| compound | symmetry | case | functional | remark | electron band mass [m0] | experimental value |
|---|---|---|---|---|---|---|
| ordered BeTe0.5Se0.5 | P-4m2 | - | PBEsol | - | 0.32 | - |
| ordered Sc0.5Al0.5N | R-3m | -1.6% equibiaxial strain in (0001) | LDA | - | 0.35 | - |
| Cd2Zn2SSe3 | Pm | - | PBEsol | - | 0.09 | - |
| CaGaSiN3 | Cc | - | r2SCAN | - | 0.89 | - |
| CdS | P6_3mc | in the unit cell of CdSe | PBEsol | - | 0.10 | unstrained CdS (P63mc): electron mass 0.2 m_e (0 K) |
| ZrSiC2 | P3m1 | - | PBEsol | doubtful | 0.25 | - |
| ordered Ge0.5Si0.5O2 | I-4 | - | LAK | - | 0.51 | - |
| Cd5Te4Cl2 | R3m | - | r²SCAN+rVV10 | - | 0.13 | - |
| ordered Sc0.5Ga0.5N | R-3m | - | PBEsol | - | 0.49 | - |
| LuAlO3 | R3c | - | LDA | - | 0.37 | - |
| rock-salt BaS | - | +0.5% equibiaxial strain in (001) | PBE+D3 | doubtful | 0.41 | - |
| LaTaON2 perovskite | Imma | - | r2SCAN | - | 0.28 | - |
| Si2PH | Pnma | - | r2SCAN | - | 0.63 | - |
| Sc2MgZnAl2O8 | Imm2 | - | LDA | - | 0.47 | - |
| NaCl-type SrS | - | - | LDA | - | 0.38 | - |
| NaLiZnO2 | P3m1 | - | r2SCAN | - | 0.33 | - |
| Hg3Se2Br2 | Pmc2_1 | - | r2SCAN | - | 0.09 | - |
| Ga2AlBN4 | Pmm2 | - | r²SCAN+D3(BJ) | - | 0.30 | - |
| wurtzite InP | P6_3mc | - | PBE | - | 0.06 | InP (P63mc): electron mass 0.078 m_e (nanostructure, along c, magneto-photoluminescence up to 29 T) |
| wurtzite SiGe | P63mc | -2.4% biaxial strain in the (0001) plane, other dimensions held | PBE | - | 0.26 | - |
| GaIn6P7 | R3m | - | PBE | - | 0.09 | - |
| T2-MgAl2C2 | - | ε_[11-20] = -1%, uniaxial | mBJ | doubtful | 0.39 | - |
| cubic BAs | F-43m | +3% equibiaxial strain in (001) | PBE+D4 | - | 0.31 | - |
| CaCN2 | R-3m | - | r2SCAN | - | 0.60 | - |